First-principles data

Calculations on tetragonal Zn2SSe (space group P-4m2) with r2SCAN+rVV10 yield a volume of 20.9 Å³/atom. Experimentally, unstrained Os (P63/mmc) has a volume of 13.98 Å³/atom (diffraction). With PBEsol, we obtain for Os (space group P63/mmc) (+1.6% biaxial strain in the (0001) plane) a volume of 14.2 Å³/atom. Experimentally, B2O3 (P3121) has a volume of 9.05 Å³/atom (diffraction). With r²SCAN, we obtain for orthorhombic boric oxide (space group Pbcn) a volume of 7.5 Å³/atom. Calculations on rhombohedral zirconium titanium nitride ZrTiN2 (space group R3m) with r²SCAN yield a volume of 13.6 Å³/atom. Calculations on trigonal lutetium bromide Lu3Br8 (space group P-3m1) with r2SCAN+rVV10 yield a volume of 30.5 Å³/atom. With r2SCAN+rVV10, we obtain for Ba7PbCl16 (space group Fm-3m) a volume of 31.7 Å³/atom. In experiments on unstrained Ag (P63/mmc), the volume is 17.81 Å³/atom (diffraction). With EAM (force field), we obtain for hcp elemental silver (space group P63/mmc) (under uniaxial strain of +2% in the [1-100] direction) a volume of 17.2 Å³/atom. Experimentally, InTe (Fm-3m) has a volume of 29.22 Å³/atom (diffraction). Calculations on rock-salt indium(II) telluride with PBE+D3 yield a volume of 30.3 Å³/atom. Experimentally, K2S (Fm-3m) has a volume of 33.65 Å³/atom (diffraction). With PET-MAD-S 1.6 (machine-learned potential), we obtain for K2S (space group Fm-3m) a volume of 33.6 Å³/atom. In experiments on GaAu (Pnma), the volume is 17.14 Å³/atom (diffraction). With r²SCAN, we obtain for tetragonal intermetallic GaAu (space group P4/nmm) a volume of 17.6 Å³/atom. As measured, LiMo2O5(AsO4) (Pmmn) has a volume of 14.20 Å³/atom (298 K, diffraction). Calculations on orthorhombic LiMo2O5(AsO4) (space group Pmmn) with r2SCANh yield a volume of 14.1 Å³/atom. Calculations on rhombohedral strontium aluminum silicide SrAl6Si4 (space group R-3c) with PBEsol yield a volume of 18.1 Å³/atom.